DFT results

PBEsol predicts that cubic ScCoH6 (F-43m) has a crystal density of 3.12 g/cc. r2SCAN predicts that tetragonal SrPtSiN (P4/nmm) has a crystal density of 7.91 g/cc, a formation energy ΔEcp relative to the most competing phases of 56 meV atom⁻¹, an energy of cohesion of 5.39 eV atom⁻¹ and a density of states at the Fermi level of 0.19 per eV per atom. r²SCAN+rVV10 predicts that monoclinic Ba4Ti3SnO12 (Cm) has a crystal density of 6.40 g/cc, a formation energy ΔEcp relative to the most competing phases of 4 meV atom⁻¹ and an energy of cohesion of 6.32 eV atom⁻¹. r²SCAN+rVV10 predicts that LiBiSe2 (Fdd2) has a crystal density of 6.43 g/cc, a formation energy ΔEcp relative to the most competing phases of 27 meV atom⁻¹ and an energy of cohesion of 3.19 eV atom⁻¹. r²SCAN+rVV10 gives orthorhombic NaNbO3 (Pmc2_1) a crystal density of 4.64 g/cc, a formation energy ΔEcp relative to the most competing phases of -51 meV atom⁻¹ and an energy of cohesion of 6.07 eV atom⁻¹. Experiment gives NaNbO3 (lueshite, Pbcm) a density of 4.44 g/cm³. r2SCAN predicts that Ba2AgGa (Amm2) has a crystal density of 5.26 g/cc, a formation energy ΔEcp relative to the most competing phases of 55 meV atom⁻¹, an energy of cohesion of 2.77 eV atom⁻¹ and a density of states at the Fermi level of 0.72 per eV per atom. r²SCAN+rVV10 gives Li3PS4 (I-42m) a crystal density of 1.94 g/cc and an energy of cohesion of 3.66 eV atom⁻¹. r²SCAN+U predicts that trigonal NiMn2O6 (P-31m) has a crystal density of 4.49 g/cc and a formation energy ΔEcp relative to the most competing phases of 131 meV atom⁻¹. r2SCAN gives hexagonal ordered Cs0.5K0.5O (P-62m) a crystal density of 3.95 g/cc, a formation energy ΔEcp relative to the most competing phases of 36 meV atom⁻¹ and an energy of cohesion of 2.93 eV atom⁻¹. PBEsol gives CaMg2N2 (P-3m1) a crystal density of 2.976 g/cc, an average nearest-neighbor distance ⟨dNN⟩ of 2.209 angstrom, a unit-cell parameter a of 3.528 angstrom, a c-axis lattice parameter of 6.043 angstrom and a ⟨d⟩ from the N site to its 7 NNs of 2.341 angstrom. When CaMg2N2 (P-3m1) is measured, a = 3.54, c = 6.091 Å. r2SCAN predicts that monoclinic Li2VO3 (C2/m) has a crystal density of 3.68 g/cc, a formation energy ΔEcp relative to the most competing phases of 45 meV atom⁻¹ and an energy of cohesion of 5.24 eV atom⁻¹. PBE predicts that tetragonal Zr9Ni11 (I4/m) has a crystal density of 7.54 g/cc, a formation energy ΔEcp relative to the most competing phases of 76 meV atom⁻¹, an energy of cohesion of 5.81 eV atom⁻¹ and a density of states at the Fermi level of 0.69 per eV per atom. r2SCAN predicts that monoclinic PbSnF4 (P2_1) has a crystal density of 6.55 g/cc and an energy of cohesion of 4.06 eV atom⁻¹. Measurements on PbSnF4 (tetragonal, P4/nmm) find a density of 6.57 g/cm³ (X-ray density). r2SCAN predicts that cubic TiMoOs2 (Fm-3m) has a crystal density of 14.69 g/cc, a formation energy ΔEcp relative to the most competing phases of 255 meV atom⁻¹, an energy of cohesion of 6.80 eV atom⁻¹ and a density of states at the Fermi level of 1.07 per eV per atom. r2SCAN gives ThSbTe (I4/mmm) a crystal density of 8.83 g/cc, a formation energy ΔEcp relative to the most competing phases of 24 meV atom⁻¹, an energy of cohesion of 4.78 eV atom⁻¹ and a density of states at the Fermi level of 0.37 per eV per atom. r²SCAN+rVV10 gives tetragonal RbCaH2F (P4/mmm) a crystal density of 2.75 g/cc, a formation energy ΔEcp relative to the most competing phases of 10 meV atom⁻¹ and an energy of cohesion of 3.32 eV atom⁻¹.